First-principles data

MnBaGe (P4/nmm, tetragonal), biaxial ε∥ = -1%, (100) plane
functional: TM
magnetic moment: 1.23 Bohr magnetons per atom

Zn2CuRu (Pm-3m, cubic)
functional: r²SCAN
magnetic moment: 0.15 Bohr magnetons per atom

WTi3N4 (Pm-3m, cubic)
functional: HSE
magnetic moment: 0.00 Bohr magnetons per atom

AlCu2Cl6 (P-1, triclinic)
functional: r2SCAN+U+rVV10
magnetic moment: 0.11 Bohr magnetons per atom

GaGeCO6 (P21/c)
functional: r2SCAN+rVV10
remark: the magnetic order is undecided
magnetic moment: 0.00 Bohr magnetons per atom

Mg4La5Ca (P4/mmm, tetragonal)
functional: r²SCAN
magnetic moment: 0.00 Bohr magnetons per atom

LaCa2Ba (P4/mmm, tetragonal)
functional: r²SCAN
magnetic moment: 0.00 Bohr magnetons per atom

Ni4PtMn (Cmmm, orthorhombic)
functional: HSE12s
magnetic moment: 1.44 Bohr magnetons per atom

Rb2VCl4F (P4/mmm)
functional: r2SCAN+U+rVV10
magnetic moment: 0.00 Bohr magnetons per atom

U3Sb2Te (P-3m1, trigonal)
functional: r2SCAN+rVV10
magnetic moment: 0.00 Bohr magnetons per atom

UZnKTe3 (P2_1/m, monoclinic)
functional: r2SCAN+rVV10
magnetic moment: 0.50 Bohr magnetons per atom

MnBiO3 (C2/c, monoclinic)
functional: r²SCAN
magnetic moment: 0.80 Bohr magnetons per atom
measured: saturation moment per atom = 0.72 μB (monoclinic distorted perovskite, ceramic, 5 K, magnetometry)

PaTlLiTe3 (P2_1/m, monoclinic)
functional: r2SCAN+rVV10
magnetic moment: 0.00 Bohr magnetons per atom

TiFeO3 (P-1, triclinic)
functional: r2SCAN+U
magnetic moment: 0.00 Bohr magnetons per atom

Y7Au2Te2 (Imm2)
functional: r²SCAN
magnetic moment: 0.15 Bohr magnetons per atom

CrZr4N5 (R-3m, rhombohedral), [0001] axis strained uniaxially by +1.2%
functional: r²SCAN
magnetic moment: 0.21 Bohr magnetons per atom